Simulation summary

Q: What does r2SCAN+rVV10 give for Rb2YGaCl6 (space group R-3)?
A: The calculated least direct gap is 3.76 eV.

Task: estimate the HSE06 hybrid DFT result for Nd<sub>3</sub>FeO<sub>6</sub> (space group Cmc2<sub>1</sub>, no. 36) (remark: 4f levels left out).
Answer: calculated least direct gap 4.65 eV

Task: estimate the HSE06 hybrid DFT result for SrCeAs<sub>2</sub> (space group P6<sub>3</sub>/mmc, no. 194).
Answer: calculated least direct gap 1.27 eV and calculated band gap with spin-orbit coupling 1.07 eV

Q: What does HSE06 hybrid DFT give for AcUZrS<sub>6</sub> (space group P-31c, no. 163)?
A: The calculated least direct gap is 2.51 eV.

Task: estimate the PBE0 result for double perovskite Ba2MgWO6 (space group Fm-3m) (on the r2SCAN structure).
Answer: calculated least direct gap 5.16 eV

Q: What does HSE06 hybrid DFT give for C7H9AuN4S2 (space group #2)?
A: The calculated least direct gap is 3.78 eV, the calculated band gap with spin-orbit coupling is 3.40 eV and the calculated least direct gap with spin-orbit coupling is 3.55 eV.

Q: What does HSE06 hybrid DFT give for BaZrWO<sub>6</sub> (space group P-31c, no. 163)?
A: The calculated least direct gap is 4.91 eV, the calculated band gap with spin-orbit coupling is 4.83 eV and the calculated least direct gap with spin-orbit coupling is 4.83 eV.

Task: estimate the HSE06 hybrid DFT result for La<sub>4</sub>Ti<sub>3</sub>O<sub>12</sub> (space group R-3, no. 148).
Answer: calculated least direct gap 4.57 eV and calculated band gap with spin-orbit coupling 4.55 eV
In experiments on La4Ti3O12 (R-3), the band gap is 3.95 eV (powder, diffuse reflectance onset) and the band gap is 3.9 eV (powder, diffuse reflectance).

Task: estimate the r2SCAN meta-GGA result for Zr<sub>2</sub>Ni<sub>2</sub>InBi (space group I-42d, no. 122).
Answer: calculated least direct gap 0.54 eV and calculated band gap with spin-orbit coupling 0.53 eV

Q: What does r2SCANh give for Ni3MnO4 (space group I4/mmm)?
A: The calculated least direct gap is 2.38 eV, the density is 6.49 g/cm³ and the energy above competing phases is 19 meV/atom.

Task: estimate the HSE06 hybrid DFT result for BaRu2O6 (space group P-31m).
Answer: calculated least direct gap 2.28 eV

Q: What does HSE06 hybrid DFT give for RbCa<sub>2</sub>As<sub>5</sub> (space group Cmc2<sub>1</sub>, no. 36)?
A: The calculated least direct gap is 1.19 eV and the calculated band gap with spin-orbit coupling is 1.09 eV.

Q: What does r2SCANh give for Zn10Ti19O48 (space group P1)?
A: The calculated least direct gap is 4.25 eV, the density is 4.43 g/cm³ and the energy above competing phases is 34 meV/atom.

Task: estimate the HSE06 hybrid DFT result for Li<sub>2</sub>Sr<sub>6</sub>Cr<sub>2</sub>ON<sub>8</sub> (space group P-1, no. 2).
Answer: calculated least direct gap 2.80 eV and calculated band gap with spin-orbit coupling 2.76 eV

Task: estimate the HSE06 hybrid DFT result for Ba<sub>3</sub>Tc<sub>2</sub>O<sub>7</sub> (space group I4/mmm, no. 139).
Answer: calculated least direct gap 2.87 eV

Q: What does HSE06 hybrid DFT give for AgTaMoS<sub>4</sub> (space group Cmcm, no. 63)?
A: The calculated least direct gap is 1.18 eV.